HfSc2Zn3 [P4/mmm] was studied in PET-OMat-S (machine-learned potential), where its bulk modulus equals 86 GPa.
A (201)-oriented surface of orthorhombic TiNb3C4 [Cmmm, No. 65] was studied in r²SCAN, where its work function equals 3.63 eV.
Within r²SCAN, SrGeRuO6 [P-31c] is found to have a field gradient Vzz (Sr) of -5.01 ×10²¹ V/m², a field gradient's asymmetry (Sr) of 0.99, a quadrupole coupling size (Sr) of 37.0 MHz, a highest NQR line (Sr) of 5.65 MHz, a field gradient Vzz (Ge) of 6.55 ×10²¹ V/m² and a field gradient's asymmetry (Ge) of 0.88.
Within phonons at Γ and the response to a field (r2SCAN+rVV10), orthorhombic MgCd2S3 [Imm2, No. 44] is found to have a static permittivity, as AMSET was given it of 7.8 and a polar phonon's effective energy of 39 meV.
Within r²SCAN, hexagonal Ti4C3P [P63/mmc, No. 194] is found to have an interband ε2 (0.5 eV) of 18, an interband ε2 (0.75 eV) of 25, an interband ε2 (1 eV) of 31, an interband ε2 (1.25 eV) of 35, an interband ε2 (1.5 eV) of 25 and an interband ε2 (2 eV) of 17.
monoclinic Rb3TaBr2F6 [C2/m, No. 12] was studied in HSE, where its theoretical band gap equals 4.46 eV.
Within GGA-PBEsol, cubic Ti3Zn2N [P4132, No. 213] (remark: without LO-TO splitting) is found to have a top optical phonon of 561 cm⁻¹.
Within GGA-PBEsol, monoclinic CaNb2O6 [C2/m, No. 12] is found to have an energy of formation of -2.97 eV per atom. Experimentally, CaNb2O6 (Pbcn) has a formation enthalpy of -2664 kJ/mol (powder, 298.15 K).